Calculated properties

When CaTa4O11 (P6322) is measured, the static permittivity is 30 (in the basal plane, LCR meter). CaTa₄O₁₁ [P6₃22] was studied in DFT-r2SCAN, where its mean static relative permittivity εs equals 34.0, its mean polar phonon frequency equals 80 meV and its mean phonon energy equals 47 meV.
ordered ZnSe₀.₇₅S₀.₂₅ [P4̄3m] was studied in DFT-r2SCAN, where its mean static relative permittivity εs equals 9.3, its mean polar phonon frequency equals 33 meV and its mean phonon energy equals 21 meV.